Simulation summary

compound & symmetry & case & experimental value & functional & remark & net spin moment [Bohr magnetons per atom] \\
\hline
monoclinic vanadium palladium antimonide (V2Pd8Sb) & No. 12 & - & - & r²SCAN & - & 0.0 \\
Fe2AlB2 & Cmmm & - & saturation moment per atom = 0.5 μB (orthorhombic AlFe2B2 type, powder, SQUID magnetometry) & rMS-RPBEl & - & 0.6 \\
tetragonal barium strontium bismuth oxide (Ba2Sr4Bi3O2) & No. 139 & - & - & r2SCAN+rVV10 & - & 0.0 \\
trigonal CeZrSbO6 & No. 149 & - & - & TASK & - & 0.1 \\
cubic intermetallic V2ReMn & No. 225 & - & - & r²SCAN & - & 0.0 \\
rhombohedral ZrNS & No. 166 & - & - & r²SCAN & the magnetic order is undecided & 0.1 \\
hexagonal neodymium gold zinc silicide (Nd2AuZnSi2) & No. 187 & pressurized to 6 GPa & - & r²SCAN & - & 1.2 \\
MgFeRh2 & Fm-3m & - & - & r²SCAN & - & 1.1 \\
trigonal intermetallic Co2Ni2Cu & No. 164 & (10-10) surface plane, 8.5 Å slab & - & HSE & - & 1.1 \\
hexagonal barium tantalum oxide (Ba3Ta4O12) & No. 187 & - & - & r²SCAN & - & 0.0 \\
orthorhombic Gd2VAsO8 & No. 51 & m/n superlattice, m = 2, n = 2 & - & optB88-vdW+U+SOC & - & 1.2 \\
tetragonal uranium oxyselenide (UOSe) & No. 129 & - & - & HSE & - & 0.7 \\
cubic lutetium plutonium oxide (LuPu2O4) & No. 227 & - & - & r2SCAN+U & - & 1.6 \\
intermetallic CoSn & - & (10-10)-oriented film, about 10 Å thick, with silicon in place of the outermost tin & - & r²SCAN & doubtful: the cell isn't fully relaxed & 0.5 \\
rhombohedral scandium carbide (Sc3C2) & No. 167 & - & - & r²SCAN & - & 0.1 \\
CrVSe3 & R-3 & - & - & r²SCAN & - & 1.0 \\
tetragonal calcium iridium silicide (CaIr5Si3) & No. 123 & - & - & r²SCAN & - & 0.0 \\
monoclinic yttrium gold oxide (Y4Au2O) & No. 11 & - & - & r²SCAN & - & 0.0 \\
monoclinic intermetallic Ni7In3 & No. 12 & - & - & r²SCAN & - & 0.0 \\
Cs2PbPdCl6 & Fm-3m & - & - & r2SCAN+rVV10 & - & 0.0 \\
tetragonal intermetallic Ti3Au4 & No. 139 & - & - & r²SCAN & - & 0.1 \\
tetragonal intermetallic CrPt2Pd & No. 123 & - & - & GGA-PBEsol & - & 0.6 \\
monoclinic Cs4AgCdSnSb & No. 8 & - & - & r2SCAN+rVV10 & - & 0.0 \\
Sr2LuReO6 & P-1 & - & - & r²SCAN & - & 0.0 \\